DFT results

When LiMnPd2O4 (Cccm) is calculated with r2SCAN+U, the formation energy is -1.4 eV/atom. When WSeS (Pnma, orthorhombic) is calculated with HSE, the computed least direct gap is 1.92 eV. Experiment gives WSeS (alloy, P63/mmc) an optical gap of 1.77 eV (1 layer, micro-photoluminescence peak). When VBaO<sub>3</sub> (P6<sub>3</sub>/mmc, hexagonal) is calculated with r²SCAN, the largest atomic moment is 0.84 μB, the magnetisation is 0.18 T, the size of the spin polarisation at Fermi level is 100 % and the lead of parallel spins over the best other order is 33 meV per magnetic atom. When W3Mo (Pm-3m) is calculated with r²SCAN, the density of states within about 0.2 eV of the Fermi level is 1.213 states/eV per atom and the mean Fermi velocity is 4.230 10⁵ m/s. When BeB2Se4 (P42/m) is calculated with HSE, the computed band gap is 3.1 eV. When Mg3Sn (I4/mmm) is calculated with r²SCAN, the computed band gap is 0.0 eV. When D022 Al<sub>3</sub>V (P = 3 GPa) is calculated with r²SCAN, the lattice constant a is 3.717 Å, the lattice constant c is 8.180 Å, the density is 3.875 g/cm³, the mean distance to the nearest neighbour is 2.629 Å, the shortest distance from Al to its first shell of neighbours is 2.629 Å and the longest distance from Al to its first shell of neighbours is 2.763 Å. Experimentally, Al3V (D0_22, I4/mmm) at ambient pressure has a = 3.78, c = 8.33 Å. When Ru<sub>2</sub>CeB<sub>2</sub>C (I4/mmm, tetragonal) (nonmagnetic calculation) is calculated with r²SCAN, the computed band gap is 0.0 eV. When CrSi2 (P6422) (-0.75% biaxial strain in the (0001) plane) is calculated with SevenNet-0 (machine-learned potential), the lowest optical phonon at the zone centre (negative if imaginary) is 119.8 cm⁻¹. When NaPH<sub>2</sub> (P2<sub>1</sub>/m, monoclinic) is calculated with r²SCAN, the density is 1.51 g/cm³, the energy above competing phases is 16 meV/atom and the cohesive energy is 2.54 eV/atom. When GaBaGeH (P3m1, trigonal) is calculated with HSE, the volume is 21 Å³/atom. When RuBa<sub>2</sub>H<sub>6</sub> (Fm-3m, cubic) is calculated with GGA-PBE, the volume is 15 Å³/atom.